DFT results

Zr2SbAsTe2 (space group Pmmn)
functional: r2SCAN
atomic volume: 24.4 Å³/atom

Ni3Ga (space group I4/mmm, no. 139), [110] axis strained uniaxially by +1.5%
functional: r2SCAN
atomic volume: 11.1 Å³/atom

TiTaV2O6 (space group R3, no. 146)
functional: r2SCAN
atomic volume: 10.9 Å³/atom

CrN (space group P63/mmc)
functional: r2SCAN
atomic volume: 8.8 Å³/atom
experimental value: CrN (Fm-3m): volume = 8.92 Å³/atom (diffraction)